First-principles data

crystal, symmetry, case, measured, theory, result
orthorhombic NaSrPO₄, "Pnma, orthorhombic", -, -, r2SCAN, E_above_hull 6 meV/atom; cohesive energy E_c 5.38 eV per atom; mass density 3.68 g/cm³
LaHfTa3O11, C2, -, -, r2SCAN, cohesive energy with SOC 7.39 eV per atom
cubic Sr₃NBi, "Pm3̄m, cubic", "phosphorus dopant on a nitrogen site, 1 in every 7 substituted", "Sr3NBi (Pm-3m): optical gap 0.89 eV (at an unstated temperature, by diffuse reflectance, on a powder)", evGW0@PBEsol, computed max. energy gap near E_F 0.533 eV; computed occupied-unoccupied gap 0.533 eV
hexagonal perovskite Ba₃NiIr₂O₉, -, -, -, r²SCAN+U, vibrational contribution to the free energy at 50 K 52 meV/atom; vibrational contribution to the free energy at 100 K 50 meV/atom; vibrational contribution to the free energy at 200 K 36 meV/atom; vibrational contribution to the free energy at 298 K 14 meV/atom; vibrational contribution to the free energy at 600 K -93 meV/atom; vibrational contribution to the free energy at 1000 K -291 meV/atom